First-principles data

At the DFT-r2SCAN level, Mg2MoPt9 (P4/mmm, #123) shows a volume of 15.2 Å³/atom.
At the PET-MAD-S 1.6 (machine-learned potential) level, NbPt3 (I4/mmm, #139) shows a volume of 15.6 Å³/atom. As measured, NbPt3 (P21/m) has a volume of 15.35 Å³/atom (diffraction).
At the DFT-PBEsol level, In3AlN2SbP (Cm) shows a volume of 20.5 Å³/atom.
According to optB88-vdW, Zr8Fe3Ni (P422) has a volume of 18.6 Å³/atom.
According to DFT-HSE06, Rb2NaBeF6 (Fm-3m, #225) has a volume of 14.0 Å³/atom.
At the DFT-r2SCAN level, NbRhSn half-Heusler shows a volume of 19.5 Å³/atom. Measurements on it find a volume of 19.21 Å³/atom (diffraction).
At the DFT-r2SCAN level, Sc4CuAuAg6 (I4mm, #107) shows a volume of 18.1 Å³/atom.
According to r2SCAN+rVV10, NaAcS2 (I41/amd, #141) has a volume of 27.2 Å³/atom.
At the MACE-MPA-0 (machine-learned potential) level, ScAlO3 (scandium orthoaluminate) (R-3c, #167) shows a volume of 9.6 Å³/atom. As measured, ScAlO3 (Pnma) has a volume of 9.30 Å³/atom (283 K, diffraction).
At the optB88-vdW level, HgCaC4N4S4 (I-4, #82) shows a volume of 19.0 Å³/atom.
According to DFT-r2SCAN, Pd3Ni3Ag2AuGa6 (R3, #146) has a volume of 15.5 Å³/atom.
According to r2SCAN+rVV10, TlIrH2Cl8 (P-1, #2) has a volume of 22.6 Å³/atom.
At the DFT-HSE06 level, Co7Al (Fm-3m, #225) shows a volume of 11.6 Å³/atom.
At the r2SCAN+rVV10 level, Rh2SiSe5 (Cm, #8) shows a volume of 20.6 Å³/atom.
According to DFT-r2SCAN, LaNi2Ir3 (P6/mmm, #191) has a volume of 16.2 Å³/atom.
At the DFT-HSE06 level, BaZrPbO5 (C2/c, #15) (+1% biaxial strain in the (100) plane) shows a volume of 17.0 Å³/atom.